Simulation summary

lithium nickel dioxide (P2_1/c, no. 14)
functional: HSE06
computed energy gap: 2.17 eV
observed: LiNiO2 (R-3m): band gap 0.4 eV (powder)

Rb2KNi2F7 (I4/mmm, no. 139), T/K = 300
functional: r2SCAN+U
a-axis lattice thermal conductivity of a single 100 nm grain: 2.6 W/m-K
κL along b in a single 100 nm grain: 2.6 W/m-K
κL along c in a single 100 nm grain: 0.94 W/m-K

LuY3O6 (C2, no. 5), Mg_Lu center, Wyckoff site 4c, atomic coordinates 0.25, 0.28, 0.22
functional: r2SCAN with HSE06 band edges
E_ZPL (electron capture, initial charge 0): 4.41 eV
Franck–Condon relaxation energy on electron trapping by the 0 charge state: 1.04 eV
average phonon energy for electron capture in charge state 0: 50 meV
Huang–Rhys factor S (lower bound, electron capture, q = 0): 20.9
configuration-coordinate crossing-point barrier for electron capture by the 0 charge state: 2.71 eV
vertical emission energy for radiative electron capture by the 0 state: 3.36 eV

Sr2NiRh4As3 (P-4m2, no. 115)
functional: r2SCAN
formation energy: -0.73 eV atom⁻¹

rhombohedral Ni3S2(10-11)/tetragonal SrTiN2(001) interface
functional: r2SCAN+rVV10 with HSE06 band edges
remark: this method failed a lab check: a barrier's change between two metals on one substrate
n-type barrier height: 0.807 eV
p-type barrier height: 1.11 eV

NaLi2P (Fm-3m, no. 225)
functional: PBEsol
B0: 40 GPa

Co(0001) on MgTiO3(10−14) (ilmenite structure)
functional: r2SCAN+rVV10
remark: this method failed a lab check: a work of adhesion's change between two substrates
ideal work of separation: 1.20 J/m^2
min(W_sep, 2γ_metal): 1.20 J/m^2
equilibrium contact angle: 122 deg

Cs2B12I12 (R-3, no. 148)
functional: r2SCAN+rVV10
Pugh's ductility index (B/G): 2.66
speed of longitudinal sound waves: 1.97 km/s
speed of sound (transverse waves): 0.99 km/s
average acoustic velocity: 1.11 km/s
Debye temperature θD: 106 K
lower limit of lattice thermal conductivity: 0.23 W/m-K

Np3O8F2 (P-1, no. 2)
functional: r2SCAN+rVV10
exfoliation energy per unit area: 16.3 meV Å⁻²
E_exf per atom: 45 meV per atom
ionization potential (IP) of the isolated layer: 7.72 eV

PtNi (R-3m, no. 166), +1% biaxial (11-20) strain at constant perpendicular cell length
functional: r2SCAN+rVV10
DOS near EF (about ±0.2 eV): 0.608 states/eV per atom
average electron speed at the Fermi level: 5.508 10⁵ m/s
DOS spin polarization near EF: -40.73 %
maximum spin magnetic moment on a single atom: 0.995 μB
ΔE vs. the undeformed cell: 4.308 meV per atom
average in-plane stress (σxx + σyy)/2 (tensile > 0): 5.059 GPa
observed: unstrained Ni0.5Pt0.5 (alloy, Fm-3m): ordered moment 0.28 μB (for Ni, magnetic diffuse neutron scattering)

zinc(II) iodide (P-3m1, no. 164)
functional: BEEF-vdW
lowest zone-centre optic mode frequency (negative when imaginary): 36.95 1/cm

In7AlP8 (F-43m, no. 216), H_i center, growth conditions most conducive to defect formation
functional: r2SCAN+rVV10 with HSE06 band edges
defect formation energy at the valence band maximum (q = +1): 0.82 eV
defect formation energy at the valence band maximum (q = -1): 3.09 eV

CrFe5Ir6 (Immm, no. 71)
functional: r2SCAN
C11: 359 GPa
C12: 217 GPa
C13: 156 GPa
C22: 341 GPa
C23: 222 GPa
C33: 354 GPa

LiUI6 (P-31m, no. 162)
functional: HSE06
computed minimum direct energy gap: 1.72 eV

RuCo2Rh3Al6 (Pmm2, no. 25)
functional: HSE06
computed energy gap: 0.00 eV

germanium(IV) sulfate (C2/c, no. 15), T/K = 300
functional: r2SCAN+rVV10
a-axis lattice thermal conductivity of a single 100 nm grain: 2.4 W/m-K
κL along b in a single 100 nm grain: 0.84 W/m-K
κL along c in a single 100 nm grain: 5.6 W/m-K